{"formula": "triclinic titanium azide trichloride (Ti(N₃)Cl₃)", "sg": "#2", "xc": "r2SCAN+rVV10", "E_f [eV/atom]": -0.9}
{"formula": "rhombohedral In₂Ag", "sg": "#166", "xc": "LDA", "remark": "doubtful: it includes the strain energy of another functional's geometry", "E_f [eV/atom]": 0.1}
{"formula": "orthorhombic CuCs₃Ge₄", "sg": "#59", "xc": "r²SCAN", "E_f [eV/atom]": -0.3}
{"formula": "CaPt3Ga2", "sg": "P6/mmm", "xc": "r²SCAN", "E_f [eV/atom]": -0.9}
{"formula": "Mg6Ag5Sn", "sg": "Immm", "xc": "r²SCAN", "E_f [eV/atom]": -0.2}
{"formula": "La2Cu6P5", "sg": "I4/mmm", "xc": "r²SCAN", "E_f [eV/atom]": -0.7}
{"formula": "tetragonal Ag₂BeF₄", "sg": "#121", "xc": "r²SCAN", "E_f [eV/atom]": -2.1}
{"formula": "triclinic As₂Te₃O₁₁", "sg": "#2", "xc": "r2SCAN+rVV10", "E_f [eV/atom]": -1.2}
{"formula": "TmAgSn", "sg": "P-62m", "xc": "r²SCAN", "E_f [eV/atom]": -0.6}
{"formula": "trigonal Ga₂BaH₂", "sg": "#164", "xc": "PET-OMAD-S (machine-learned potential)", "E_f [eV/atom]": -0.5}
{"formula": "chalcopyrite CuAlSe2", "sg": "I-42d", "xc": "r2SCANh", "E_f [eV/atom]": -0.8}
{"formula": "ZrGe2", "sg": "I4/mmm", "xc": "GGA-PBEsol", "E_f [eV/atom]": -0.4}
{"formula": "C6H3Cl2OTl", "sg": "C2", "xc": "r2SCAN+rVV10", "E_f [eV/atom]": -0.2}
{"formula": "A15 AlMo₃", "sg": "#223", "xc": "r²SCAN", "E_f [eV/atom]": -0.3}
{"formula": "tetragonal WVNb₁₄", "sg": "#123", "xc": "r²SCAN", "E_f [eV/atom]": 0.0}
{"formula": "rhombohedral Cd₆BeS₇", "sg": "#146", "xc": "r²SCAN", "E_f [eV/atom]": -0.8}
{"formula": "orthorhombic VTi₂O₄", "sg": "#74", "xc": "r²SCAN", "E_f [eV/atom]": -2.8}
{"formula": "monoclinic gold monoselenide (AuSe)", "sg": "#12", "xc": "PBE0", "E_f [eV/atom]": -0.1, "measured": "formation enthalpy = -8.36 kJ/mol (with 3–5% of the gold replaced by silver, at 298 K, by solid-state galvanic cells)"}
{"formula": "tetragonal SnEu₂LaN", "sg": "#123", "xc": "r2SCAN+rVV10", "E_f [eV/atom]": -1.2}
{"formula": "orthorhombic GaIn₅Y₆", "sg": "#65", "xc": "GGA-PBEsol", "E_f [eV/atom]": -0.6}
{"formula": "tetragonal Cu₆CoNb₂Ti", "sg": "#99", "xc": "SCAN", "remark": "doubtful: it includes the strain energy of another functional's geometry", "E_f [eV/atom]": 0.0}
{"formula": "trigonal GaCaGeH", "sg": "#156", "xc": "RPA@r2SCAN", "E_f [eV/atom]": -0.5}
{"formula": "Mg4InGaSb2N8", "sg": "Pm", "xc": "optB88-vdW", "remark": "doubtful: it includes the strain energy of another functional's geometry", "E_f [eV/atom]": -0.5}
{"formula": "tetragonal Cu₂La₂CaO₆", "sg": "#139", "xc": "MACE-MPA-0 (machine-learned potential)", "E_f [eV/atom]": -2.4}